## Th3ON2Te2 (#115)
HSE results
calculated min. direct gap: 1.22 eV
calculated Eg (with SOC): 0.63 eV

## mercuric cyanamide (#14), (010) facet, CN2-terminated, with Hg beneath, from the bulk band edges
r²SCAN+rVV10 results
surface ionization energy: 6.7 eV

## TiAuGa (#216)
r²SCAN results
formation enthalpy: -0.5 eV per atom

## Co2Zr2TaN5 (#12)
PET-OMat, harmonic, on a structure that the potential relaxed and DFT didn't results
MLIP-predicted lowest ω_opt(Γ) (< 0 if imaginary): -44 cm⁻¹
maximum phonon frequency at Γ from a machine-learned interatomic potential (no NAC): 673 cm⁻¹
minimum phonon frequency over cell-doubling q-points with a machine-learned interatomic potential (negative values denote imaginary frequencies): -44 cm⁻¹
largest imaginary phonon frequency from a machine-learning potential (given as negative, 0 if none): -44 cm⁻¹
MLIP maximum phonon frequency: 727 cm⁻¹

## MnAs3O9 (C2221)
r²SCAN+U results
net spin moment: 0.0 μB/atom

## elemental silicon (#206)
GGA-PBEsol results
atomic volume: 18 A^3/atom
experiment: volume = 18.26 Å³/atom (diffraction)

## Ba2Al2O5 (#74)
r²SCAN results
remark: has imaginary modes
largest imaginary phonon frequency: -87 cm⁻¹
ω_max: 939 cm⁻¹
highest Γ-point LO phonon wavenumber: 939 cm⁻¹

## Ru5Ge (#10), uniaxially strained by +1% along [010]
PBEsol+DMFT results
calculated bandgap: 0.0 eV

## Fe14CoGe (#65)
r²SCAN results
slope of ln(magnetic moment) vs. ln(volume): 0.54
inverse volume compressibility: 177 GPa

## Sr2Sn3O8 (#186)
r²SCAN results
Kurtz–Perry effective second-harmonic generation coefficient dKP: 0.74 pm/V
maximum SHG coefficient d for parallel pump and harmonic polarizations: 1.77 pm/V
Miller's delta: 0.053 pm/V

## Sr2SeS (R-3m)
r²SCAN+rVV10 results
B/G ratio: 1.51
speed of longitudinal sound waves: 4.79 km s⁻¹
shear sound velocity: 2.84 km s⁻¹
Debye sound velocity vD: 3.15 km s⁻¹
characteristic Debye temperature Θ: 306 K
κ_min: 0.62 W/m-K

## CuBS2 (#122)
r²SCAN+rVV10 with independent particles and HSE06's gap, where absorption reaches 1 per μm results
remark: 0.60 eV above the gap
absorption onset (α = 1 μm⁻¹): 3.34 eV

## KLiPuCl6 (P-31c)
r²SCAN+U results
barycentre of the filled part of the Cl 3p band referenced to the valence band edge Ev: -1.36 eV

## GaAl2P3 (#9), C_P, Wyckoff site 4a, x = 0.38, y = 0.25, z = 0.63
HSE results
trap level Et − Ev (0/-): 0.08 eV
trap depth Ec − Et (0/-): 2.21 eV

## zirconium monoboride (#166)
r²SCAN results
elastic modulus c11: 389 GPa
elastic modulus c12: 49.8 GPa
elastic modulus c13: 65.9 GPa
elastic modulus c33: 281 GPa
elastic modulus c44: 45.3 GPa
elastic modulus c14: 21.8 GPa

## NH4Fe3(SO4)2(OH)6 (#5)
derived from the RPA on the spins' coupling (on r²SCAN+U's orbitals) results
EFM − E_AFM for the lowest antiparallel configuration (RPA): 60 meV per magnetic atom